When K on Ba's site in Ruddlesden-Popper Ba2SnO4 (I4/mmm) is calculated with r²SCAN with HSE06 band edges (remark: further charges may be stable), the 300 K emission peak width (FWHM) for capture of a CBM electron by the 0 charge state is 0.56 eV. We ran HSE06 on InTeF (P21/m, no. 11) and found that its calculated band-gap energy is 1.64 eV. When the (021) face of AuTaTe5 (gold tantalum telluride) (Cmcm, no. 63) (terminated by Te over Au and Te) is calculated with r²SCAN+rVV10, the workfunction is 4.49 eV. When LiCeZr2N4 (lithium cerium zirconium nitride) (Cmcm, no. 63) is calculated with r2SCAN, the DOS(EF) is 0.40 per eV per atom. When Cd4BeSe5 (cadmium beryllium selenide) (I-4, no. 82) (300 K) is calculated with r²SCAN+rVV10, the phonon frequency below which 50% of the heat is carried is 23 cm-1 and the phonon frequency below which 90% of the heat is carried is 51 cm-1. We ran r²SCAN+U on Ca2Mo3O8 (calcium molybdenum oxide) (P63mc, no. 186) (600 K) and found that its κL along a is 3.9 W m⁻¹ K⁻¹, its LTC along the b-axis is 3.9 W m⁻¹ K⁻¹ and its κph ∥ c is 2.4 W m⁻¹ K⁻¹. We ran SCAN+rVV10 on the Cs2PoCl2Br4 (101) surface (I4/mmm, no. 139) (d_slab = 6.3 Å) (remark: doubtful: it includes the strain energy of another functional's geometry) and found that its specific surface energy is 0.12 J/m^2. We ran HSE06 on a Ru_Mg center in LiMg2RuH7 (lithium magnesium ruthenium hydride) (P63/mmc, no. 194) (remark: further charges may be stable) and found that its (-3/-4) thermodynamic transition level above the valence band edge is 4.42 eV and its (-3/-4) thermodynamic transition level below the conduction band edge is 0.12 eV. When 99Ru Mössbauer spectroscopy of YRu4Si2 (yttrium ruthenium silicide) (P42/mnm, no. 136) is calculated with r2SCAN, the δ(Ru) relative to metallic Ru is -0.14 mm/s, the quadrupole coupling eQV_zz at the Ru site is 0.24 mm/s, the Vzz(Ru) is 3.14 ×10²¹ V/m² and the EFG asymmetry parameter η at the Ru site is 0.48. When AlB2-type calcium disilicide is calculated with optPBE-vdW, the ΔHf is -0.30 eV/atom. In the lab, CaSi2 (C12, R-3m) shows a formation enthalpy of -151 kJ/mol (298 K). When amorphous As20Ge42S38 is calculated with r²SCAN with HSE06's shift (remark: a learned potential made the glass; this method failed a lab check: Tauc gap, between like materials), the calculated Tauc bandgap Eg is 0.960 eV. We ran r²SCAN+rVV10 shifted to the HSE06 gap on Ba2MgUS6 (barium magnesium uranium sulfide) (P21/c, no. 14) and found that its static refractive index n(0) is 2.51, its optical permittivity ε_opt is 6.29, its refractive index at 589 nm is 2.83, its long-wavelength birefringence is 0.015, its birefringence (λ = 589 nm) is 0.029 and its direct-transition absorption onset at α = 1 × 10⁴ cm⁻¹ is 2.48 eV. When Ba2TeCl2 (P-3m1, no. 164) is calculated with r²SCAN+rVV10, the Vzz(Cl) is -0.41 ×10²¹ V/m², the EFG asymmetry parameter η at the Cl site is 0.00, the Cl quadrupolar coupling constant CQ (absolute value) is 0.800 MHz and the max. NQR freq. (Cl) is 0.400 MHz. When Ba2TaPbO6 (barium tantalum lead oxide) (P4/mmm, no. 123) is calculated with PBEsol (remark: without LO-TO splitting), the ω_max(Γ) is 729 cm-1. When amorphous SiO2-CaO-ZrO2-B2O3 (20.8 mol% CaO, 17.7 mol% ZrO2 and 4.2 mol% B2O3, balance SiO2) is calculated with r²SCAN+rVV10 (remark: a learned potential made the glass), the density d is 2.94 g/cm^3. When Bi2O3 (bismuth oxide) (P-3m1, no. 164) is calculated with derived from AFQMC on cohesion (with the RPA's size correction), the electron correlation contribution to the cohesive energy is 2.89 eV/atom. When Ba3AsPO2Se6 (P3m1, no. 156) is calculated with HSE06 (remark: doubtful), the hole effective mass mh* harmonically averaged over directions is 0.670 m_e. We ran rev-vdW-DF2 on Mn2Ge (manganese germanide) (P63/mmc, no. 194) (ε_biax = +0.5% in the (0001) plane) and found that its electronic density of states near the Fermi level (within about 0.2 eV) is 0.959 states/eV per atom, its electron spin polarization in an energy window around EF is -18.06 %, its highest spin moment of any atom is 2.284 Bohr magnetons, its E_strained − E_unstrained is 0.642 meV per atom and its direction-averaged in-plane stress σip (positive for tension) is 2.034 GPa. We ran r²SCAN+rVV10 on Ba2P3 (barium phosphide) (P21/c, no. 14) and found that its elastic stiffness C44 is 18.2 GPa, its elastic stiffness C55 is 17.9 GPa, its elastic stiffness C66 is 29.2 GPa, its elastic stiffness C15 is 1.1 GPa, its elastic stiffness C25 is 1.5 GPa and its elastic stiffness C35 is 0.6 GPa. We ran a dielectric-dependent hybrid + SOC on the AgTaO3–Sr0.5Ca0.5Hf0.5Sn0.5O3 heterointerface, pseudomorphic on AgTaO3(001) (remark: this method failed a lab check: barrier for electrons) and found that its conduction band offset (Sr0.5Ca0.5Hf0.5Sn0.5O3 relative to AgTaO3) is 2.461 eV. We ran r²SCAN+rVV10 with HSE06 band edges on a cubic CaS(100)/rhombohedral Ba2NF(10-14) junction and found that its valence band offset (CaS relative to Ba2NF) is -0.576 eV and its conduction band offset (CaS relative to Ba2NF) is 0.980 eV. When Al on Mg's site in Mg2CdZnS4 (I-42m) is calculated with r²SCAN with HSE06 band edges, the (+1/0) thermodynamic transition level above the valence band edge is 3.40 eV and the (+1/0) thermodynamic transition level below the conduction band edge is 0.06 eV. We ran r2SCAN on ScZr2Ge2 (scandium zirconium germanide) (P4/mbm, no. 127) and found that its DOS(EF) is 0.54 per eV per atom. When mobile holes (h⁺) in SrYAuSe3 (strontium yttrium gold selenide) (P21/m, no. 11) is calculated with r²SCAN + SOC (remark: The undoped crystal's own electrons and holes change the coefficient by 10 μV/K or more up to 10¹⁹ per cm³ at 600 K and up to 10¹⁹ at 900 K, and the second set's often at heavier doping and lower temperature too. Those values, of which some even have their sign reversed, hang on the gap, and on giving electrons and holes the same relaxation time. r2SCAN usually makes a gap too narrow. HSE06 gives these bands a gap of 0.91 eV), the thermopower S with 1e+18 carriers/cm³ at 600 K is 70 uV/K, the thermopower S with 1e+19 carriers/cm³ at 600 K is 374 uV/K, the thermopower S with 1e+20 carriers/cm³ at 600 K is 204 uV/K and the thermopower S with 1e+21 carriers/cm³ at 600 K is 36 uV/K. When the (11-20) face of NaLiZnTe2 (sodium lithium zinc telluride) (P3m1, no. 156) (d_slab = 6.6 Å) is calculated with PBEsol, the CBM depth below vacuum is 3.15 eV. When NiTa2O6 (P42/mnm) is calculated with HSE12, the highest spin moment of any atom is 1.783 Bohr magnetons. In experiments on NiTa2O6 (P42/mnm), the ordered moment is 1.6 μB (for Ni, 1.5 K, neutron powder diffraction). We ran r2SCAN on LaMn6Sn4Ge2 (P6/mmm) and found that its magnetic moment is 1.69 Bohr magnetons per atom. When Co3(PO4)4 (P21/c, no. 14) is calculated with r²SCAN+U, the μ0M is 0.20 T. We ran r²SCAN+rVV10 on Sr3BiAs (strontium bismuth arsenide) (Pmmn, no. 59) (300 K) and found that its a-axis lattice thermal conductivity of a single 100 nm grain is 0.66 W m⁻¹ K⁻¹, its phonon thermal conductivity in the b direction inside one 100 nm grain is 0.60 W m⁻¹ K⁻¹ and its c-axis lattice thermal conductivity of a single 100 nm grain is 0.43 W m⁻¹ K⁻¹. When an O_i center in alpha-neodymium metaborate is calculated with r²SCAN with HSE06 band edges (remark: further charges may be stable), the 300 K emission peak width (FWHM) for capture of a CBM electron by the -1 charge state is 0.95 eV. When the Ta_Hf–Sr_Hf pair in HfZrO4 (HZO) (Pc, no. 7) (ordered alloy phase) is calculated with HSE06 (remark: the host may rearrange around Sr_Hf–Ta_Hf(+1)), the association energy (positive means attraction) for (Sr_Hf-Ta_Hf) (q = +1) formed from Sr_Hf (q = 0) + Ta_Hf (q = +1) is 0.26 eV. We ran r2SCAN on K2BaOsO5 (Immm) and found that its average spin moment per Os atom including induced moments is 1.56 Bohr magnetons.